Calculated properties

Q: What does r2SCAN+rVV10 give for ReTe2Cl12 (space group P-1, No. 2) (-2.4% uniaxial deformation along [001])?
A: The magnetic moment per atom is 0.2 μ_B/atom.

Task: estimate the DFT (r2SCAN) result for V2Co2GaSb (space group I-42d, No. 122).
Answer: magnetic moment per atom 0.0 μ_B/atom

Q: What does HISS give for FeCo (space group Pnma, No. 62)?
A: The magnetic moment per atom is 2.4 μ_B/atom.
In experiments on FeCo (CsCl type (B2), Pm-3m), the saturation moment per atom is 2.35 μB (atomically ordered).

Q: What does DFT (r2SCAN) give for quartz-type BAsO4 (space group P3121)?
A: The magnetic moment per atom is 0.0 μ_B/atom.

Task: estimate the DFT (r2SCAN) result for PtNi8 (space group I4/mmm) (spins ferromagnetic).
Answer: magnetic moment per atom 0.7 μ_B/atom

Q: What does r2SCANh give for MgNi2H3 (space group Cmce, No. 64)?
A: The magnetic moment per atom is 0.0 μ_B/atom.

Q: What does DFT (r2SCAN) give for V2GaN MAX phase?
A: The magnetic moment per atom is 0.0 μ_B/atom.

Q: What does DFT (r2SCAN) give for CsPt(SO4)2 (space group P-1, No. 2)?
A: The magnetic moment per atom is 0.0 μ_B/atom.

Q: What does r2SCAN+D4 give for Lu4GeC2 (space group R-3m, No. 166) (remark: the magnetic order is undecided)?
A: The magnetic moment per atom is 0.1 μ_B/atom.

Task: estimate the DFT (r2SCAN) result for KSi2P3 (space group P-4m2).
Answer: magnetic moment per atom 0.0 μ_B/atom

Task: estimate the hybrid DFT (HSE06) result for WMn2Zn (space group P4/mmm).
Answer: magnetic moment per atom 1.4 μ_B/atom

Task: estimate the DFT (LDA) result for CrNiO3 (space group R-3, No. 148).
Answer: magnetic moment per atom 0.0 μ_B/atom

Task: estimate the DFT (LDA) result for FeBiO4 (space group I41/a) (at 1.5 GPa).
Answer: magnetic moment per atom 0.5 μ_B/atom

Task: estimate the DFT (r2SCAN) result for MoCo2 (space group I41/amd, No. 141) (in the unit cell of TaCo2).
Answer: magnetic moment per atom 0.8 μ_B/atom

Q: What does r2SCAN+U+rVV10 give for Cu7Mn11O24 (space group P1, No. 1)?
A: The magnetic moment per atom is 0.9 μ_B/atom.

Task: estimate the DFT (r2SCAN) result for MgIrIn4 (space group I4/mcm, No. 140).
Answer: magnetic moment per atom 0.0 μ_B/atom

Task: estimate the DFT (r2SCAN) result for TiCoAl (space group P-62m).
Answer: magnetic moment per atom 0.0 μ_B/atom

Task: estimate the BLYP result for the (010) surface of Co2Pt2Cu (space group Imm2) (7.2 Å film).
Answer: magnetic moment per atom 0.8 μ_B/atom

Q: What does r2SCAN+D3(BJ)-ATM give for CuAlF6 (space group R-3, No. 148)?
A: The magnetic moment per atom is 0.2 μ_B/atom.

Task: estimate the DFT (r2SCAN) result for Fe3Ge (space group Fm-3m, No. 225) ((110) in-plane biaxial strain of +3%).
Answer: magnetic moment per atom 1.9 μ_B/atom
Measurements on unstrained Fe3Ge (Fm-3m) find a saturation moment per atom of 1.323 μB (saturation magnetisation).

Q: What does r2SCAN+rVV10 give for (HPOCl3)(AsF6) (space group Pnma)?
A: The magnetic moment per atom is 0.0 μ_B/atom.

Q: What does DFT-PBEsol give for NpSi (space group P21/m, No. 11) ((100) in-plane biaxial strain of +4.5%)?
A: The magnetic moment per atom is 0.0 μ_B/atom.

Q: What does DFT (r2SCAN) give for Ca5Ga3 (space group I4/mcm, No. 140) (remark: the magnetic order is undecided)?
A: The magnetic moment per atom is 0.0 μ_B/atom.

Q: What does DFT (r2SCAN) give for Sr10MnRu4O20 (space group I4/m, No. 87) (remark: the magnetic order is undecided)?
A: The magnetic moment per atom is 0.4 μ_B/atom.